When monoclinic Y6BTe5 (C2/m, No. 12) is calculated with r²SCAN+rVV10, the shortest Y–B distance is 2.62 Å and the shortest Y–Te distance is 3.05 Å.
We ran r²SCAN+rVV10 on orthorhombic Zr2AtCl5 (Amm2, No. 38) and found that its E_above_hull is 18 meV per atom, its D_calc is 3.97 g/cm³ and its E_form (SOC) is -1.862 eV atom⁻¹.
When O vacancy in cubic SrTiO3 (Pm-3m) is calculated with DD-RSH-CAM (remark: further charges may be stable; The perfect crystal gains by a distortion that a defect or a carrier set off in another calculation, so it is probably unstable at 0 K, and these numbers are for the undistorted form), the (1+/2+) charge transition level above the VBM is 4.26 eV, the (1+/2+) charge transition level below the CBM is 0.00 eV, the (0/1+) charge transition level above the VBM is 4.26 eV and the donor ionization energy (0/1+) is 0.00 eV.
We ran phonons at Γ and the response to a field (r²SCAN+rVV10) on cubic MgCd3Se4 (P-43m, No. 215) (temperature: 600, bands: hse06, carriers: holes, doping: 19) and found that its static relative permittivity supplied to AMSET is 8.8 and its effective energy of the polar optical phonons is 26 meV.
We ran HSE06 on orthorhombic Ba2Bi2O7 (Imma, No. 74) and found that its calculated energy gap is 1.39 eV.
When Na4Ba3P4 (Immm) is calculated with r²SCAN+rVV10, the E_above_hull is 0.0 meV per atom, the cohesive energy per atom is 3.22 eV atom⁻¹ and the D_calc is 3.69 g/cm³.
We ran r2SCAN on CaSc2AlO (P4/mmm) and found that its interband imaginary permittivity ε″ at 3 eV is 11 and its interband imaginary permittivity ε″ at 5 eV is 4.0.
We ran HSE06 on orthorhombic HgSnSe (Cmme, No. 67) (at 1.5 GPa) and found that its DOS within ~0.2 eV of EF is 0.093 states/eV per atom.
When hexagonal Cr4GeSiC2 (P-6m2, No. 187) is calculated with r2SCAN, the avg. Bader vol. (Cr) is 9.1 Å3, the avg. Bader vol. (Ge) is 17.8 Å3, the avg. Bader vol. (Si) is 16.2 Å3 and the avg. Bader vol. (C) is 10.0 Å3.
We ran r2SCAN on triclinic InCr5S8 (P1, No. 1) (remark: has imaginary modes) and found that its most imaginary phonon frequency is -26 cm^-1, its phonon cut-off frequency ν_max is 396 cm^-1 and its ωLO,max at Γ is 392 cm^-1.
When tetragonal Cd4MnSeS4 (I-4, No. 82) is calculated with r²SCAN+rVV10, the V/N is 24.9 Å³ per atom.
When Ca2HoSbO6 (R3) is calculated with r2SCAN, the density of states effective mass for electrons is 0.47 m₀, the Nc at room temperature is 8e+18 cm^-3 and the energy offset of the second conduction band from the first is 1.90 eV.
We ran r2SCAN on trigonal Mo2C (P-31m, No. 162) and found that its rigidity modulus is 154 GPa and its Young's modulus (Y) is 398 GPa. As measured, Mo2C (Pbcn) has a shear modulus of 139 GPa (ultrasonic pulse-echo). As measured, Mo2C (β, hcp, P63/mmc) has a Young's modulus of 533 GPa.
When orthorhombic Sr5CaMg6 (Immm, No. 71) is calculated with r2SCAN, the bulk elastic modulus is 21 GPa.
We ran r2SCAN on Nb3VIr4 (P2/m) (remark: metallic, and in good metals electrons carry most of the heat) and found that its K/G is 2.43, its speed of longitudinal sound waves is 5.32 km/s, its shear sound velocity is 2.74 km/s, its Debye sound velocity vD is 3.07 km/s, its Debye temperature is 368 K and its amorphous limit of the lattice thermal conductivity is 0.97 W/mK.
When orthorhombic Ta6W5Al (Immm, No. 71) is calculated with r2SCAN, the ρλ along the worst axis is 13.5 ×10⁻¹⁶ Ω m².